Resistivity at 300 K, by material and method

### B1 LaTe
| source | value | notes |
|---|---|---|
| PBEsol | 23.48 μΩ cm | calculated |
| PBEsol+SOC | 24 μΩ cm | calculated |
| r2SCAN | 30.28 μΩ cm | calculated |
| experiment | 50 μΩ cm | NaCl type |

### ThRh3 (Pm-3m)
| source | value | notes |
|---|---|---|
| PBEsol | 11.51 μΩ cm | calculated |
| r2SCAN | 12.63 μΩ cm | calculated |
| experiment | 33.1 μΩ cm | AuCu3 type, polycrystal, 300 K, residual resistivity subtracted; about 2% off stoichiometry, Rh-poor |

### fluorite-type LuH2 (Fm-3m)
| source | value | notes |
|---|---|---|
| r2SCAN | 14.02 μΩ cm | calculated |
| PBEsol | 11.77 μΩ cm | calculated |
| experiment | 9.3 μΩ cm | cubic fluorite, 295 K, four-probe resistivity |

### NaSn2As2 (R-3m)
| source | value | notes |
|---|---|---|
| PBEsol | 95.11 μΩ cm | calculated |
| experiment | 170 μΩ cm | single crystal, in the basal plane, 295 K, Hall-bar longitudinal resistance |
| experiment | 290 μΩ cm | single crystal, in the basal plane, 295 K, two-probe |

### rutile-type CrO2
| source | value | notes |
|---|---|---|
| PBEsol | 84 μΩ cm | calculated |
| experiment | 330 μΩ cm | rutile, 298 K, given as conductivity |
| experiment | 300 μΩ cm | rutile, single crystal, 298 K, approximate |

### CdI2-type TiTe2
| source | value | notes |
|---|---|---|
| PBEsol | 42.27 μΩ cm | calculated |
| r2SCAN | 88 μΩ cm | calculated |
| PBEsol+SOC | 48 μΩ cm | calculated |
| experiment | 439 μΩ cm | single crystal, 295 K |

### rock-salt LaS
| source | value | notes |
|---|---|---|
| PBEsol | 14.39 μΩ cm | calculated |
| r2SCAN | 18.15 μΩ cm | calculated |
| experiment | 30 μΩ cm | NaCl type |

### MnP-type NiSi (Pnma)
| source | value | notes |
|---|---|---|
| r2SCAN | 9.262 μΩ cm | calculated |
| PBEsol | 8.72 μΩ cm | calculated |
| experiment | 14 μΩ cm | - |
| experiment | 20.3 μΩ cm | bulk material, depends strongly on preparation |
| experiment | 10.5 μΩ cm | 298 K |

### AuCu3-type LuGa3
| source | value | notes |
|---|---|---|
| r2SCAN | 12.55 μΩ cm | calculated |
| PBEsol | 11.61 μΩ cm | calculated |
| experiment | 11.2 μΩ cm | AuCu3 type, single crystal, 300 K, four-probe dc |

### ε-Ag3Sn
| source | value | notes |
|---|---|---|
| r2SCAN | 9.63 μΩ cm | calculated |
| PBEsol+SOC | 9 μΩ cm | calculated |
| experiment | 12.5 μΩ cm | Cu3Ti type (oP8) |

### CrB-type ZrAl (Cmcm)
| source | value | notes |
|---|---|---|
| r2SCAN | 29 μΩ cm | calculated |
| experiment | 105 μΩ cm | 293 K |

### Th3P4-type La3Se4
| source | value | notes |
|---|---|---|
| phonons alone in r²SCAN, at 300 K | 355.2 μΩ cm | calculated |
| r2SCAN | 350 μΩ cm | calculated |
| experiment | 360 μΩ cm | cubic, 300 K |

### Cr3Si-type Nb3Sb
| source | value | notes |
|---|---|---|
| PBEsol+SOC | 65 μΩ cm | calculated |
| r2SCAN | 69 μΩ cm | calculated |
| PBEsol | 62.93 μΩ cm | calculated |
| experiment | 70 μΩ cm | single crystal, 295 K, spot-welded leads |
| experiment | 72 μΩ cm | single crystal, 300 K, four-probe ac |

### Ni2Si (Pnma)
| source | value | notes |
|---|---|---|
| r2SCAN | 18 μΩ cm | calculated |
| experiment | 25 μΩ cm | orthorhombic, approximate |

### face-centered cubic Ir
| source | value | notes |
|---|---|---|
| PBEsol | 4.322 μΩ cm | calculated |
| PBEsol+SOC | 5 μΩ cm | calculated |
| r2SCAN | 4.698 μΩ cm | calculated |
| experiment | 5.1 μΩ cm | fcc, 293 K |
| experiment | 4.7 μΩ cm | fcc, 298 K |
| experiment | 5.3 μΩ cm | 298 K, near room temperature |